When the strontium copper arsenide SrCuAs (I4$_{1}$md, no. 109) is calculated with HSE06, the calculated band-gap energy is 0.62 eV.

When an interstitial F atom (F$_{\mathrm{i}}$) in ZrAlO glass (atomic ratio Zr:Al:O = 18.2:18.2:63.6) (site-averaged, E$_{F}$ at the VBM, chemical potential referenced to molecular F$_{2}$) is calculated with HSE06 (remark: this method failed its lab check; a learned potential made the glass), the E$_{f}$ (q = 0) is -0.79 eV and the E$_{f}$ (q = -1) is 0.22 eV.

We ran r2SCAN+D3(BJ) on beta-PbO (Pbcm) (+1.6% uniaxial strain along [001]) and found that its cell volume per atom is 19.4 Å3/atom. In experiments on unstrained PbO (Pbcm), the volume is 19.08 Å³/atom (diffraction).

When SnSiSe (P4/nmm, no. 129) is calculated with AM05, the mean density of states in a window of roughly ±0.2 eV centred on E$_{F}$ is 0.287 states/eV per atom.

We ran PET-OMAD-S (machine-learned potential) on intermetallic Ni$_{2}$Ga$_{2}$Al (P-3m1, no. 164) ((0001) plane strained biaxially by -0.5%) and found that its lowest Γ-point phonon frequency excluding acoustic modes (imaginary reported as negative) is 148.0 cm^-1.

When CS$_{2}$ (Pnma, no. 62) is calculated with HSE06+BSE, the lowest direct exciton binding energy is 2.365 eV and the spectral position of the lowest-energy bright exciton is 3.365 eV.

We ran r2SCAN on V$_{8}$Zn$_{16}$Bi$_{7}$HoO$_{48}$ (P1, no. 1) and found that its shear modulus of elasticity is 35 GPa and its E-modulus is 92 GPa.

We ran r2SCAN on the strontium silver iridium oxide Sr$_{2}$Ag$_{2}$IrO$_{6}$ (C2/m, no. 12) and found that its average Bader charge of Ag is 0.55 e, its average Bader charge of Sr is 1.63 e, its average Bader charge of Ir is 2.23 e and its average Bader charge of O is -1.10 e.

We ran r2SCAN+rVV10 on Tl2CeNpSe4 (P2/m) and found that its b-axis hole effective mass is 25 m_e.

We ran r2SCAN+rVV10 with HSE06 band edges on the rutile-type CoF$_{2}$(110)/tetragonal MnF$_{2}$(110) interface and found that its valence band offset E$_{v}$(CoF$_{2}$) − E$_{v}$(MnF$_{2}$) is 0.0467 eV and its conduction band offset E$_{c}$(CoF$_{2}$) − E$_{c}$(MnF$_{2}$) is 0.197 eV.

We ran r2SCAN with HSE06 band edges on Bi vacancy in Hf3Ni4Bi4 (I-42m) (site 4e at 0 0 0.27) (remark: further charges may be stable) and found that its (+/0) charge transition level above the VBM is 0.34 eV and its (+/0) charge transition level below the CBM is 0.22 eV.

We ran r2SCAN on Ti$_{3}$Zr$_{3}$Ge$_{2}$Si (P-62m, no. 189) and found that its stiffness coefficient c$_{11}$ is 257 GPa, its stiffness coefficient c$_{12}$ is 70.2 GPa, its stiffness coefficient c$_{13}$ is 104 GPa, its stiffness coefficient c$_{33}$ is 187 GPa and its stiffness coefficient c$_{44}$ is 106 GPa.